formula & space group & case & functional & remark & result & experimental value \\
\hline
Ba8Cr3N8 (barium chromium nitride) & #12 & - & r2SCAN shifted to the HSE06 gap & - & calculated E_onset − E_g 0.05 eV; photon energy at which the direct absorption coefficient reaches 10 μm⁻¹ 0.66 eV; direct-transition absorption coefficient α(589 nm) 15 per μm; theoretical maximum power conversion efficiency of a 0.5 μm thick solar cell from direct absorption 5.8 % & - \\
intermetallic Sc6Mo7 & #166 & - & r²SCAN & - & spectral extent of optical hyperbolicity 0.00 eV; mean interband ε″ (800–2500 nm) 57 & - \\
FeRh(110) [Pm-3m] on a CdSnAs2(110) [I-42d] substrate & - & - & r2SCAN+rVV10 with HSE06 band edges & this method failed a lab check: a barrier's change between two metals on one substrate & E_c − E_F at the interface -0.42 eV; E_F − E_v at the interface 0.62 eV & - \\
TbNbO4 (terbium niobium oxide) & #15 & at 600 K & r²SCAN & - & median mean free path of heat carriers 7.2 nm; median phonon group velocity (heat-carrying modes) 2.9 km/s; median lifetime of the phonons responsible for heat conduction 2.2 ps & - \\
HfNiCuAl & P-6m2 & - & r²SCAN & - & Hf 5d projected DOS at the Fermi level (states/eV per Hf atom) 1.06; Ni 3d projected DOS at the Fermi level (states/eV per Ni atom) 0.47; Cu 3d projected DOS at the Fermi level (states/eV per Cu atom) 0.20; Al 3p projected DOS at the Fermi level (states/eV per Al atom) 0.42 & - \\
BaZnO2 (barium zinc oxide) & #152 & - & r2SCAN, at 300 K with vibrations & - & mean atomic volume at T = 300 K (r²SCAN, lattice vibrations included) 16.99 A^3/atom & volume 16.84 Å³/atom (diffraction) \\
AlBNAs & #160 & - & WC & doubtful: the gap is so narrow that the bands may be inverted & m_e* 0.34 m_e & - \\
intermetallic CuAl & #12 & (100) surface plane, terminated by Al over Cu & r²SCAN & - & tensile surface stress τ averaged over in-plane directions 3.6 N/m & - \\